B1 BaS was studied in revTPSS, where its volume equals 33.0 Å^3/atom. As measured, it has a volume of 32.58 Å³/atom (diffraction). Within DFT (r2SCAN), V2O3 [C2/c] is found to have a theoretical density of 5.03 g/cm³, a signed distance to the hull of all other phases (positive above) of -38 meV/atom, an E_coh per atom of 6.23 eV/atom and a N(EF) of 0.45 per eV per atom. As measured, V2O3 (C2/c) has a cohesive energy of 6.1761 eV per atom (monoclinic, 0 K). As measured, V2O3 (R-3c) has a density of 4.84 g/cm³.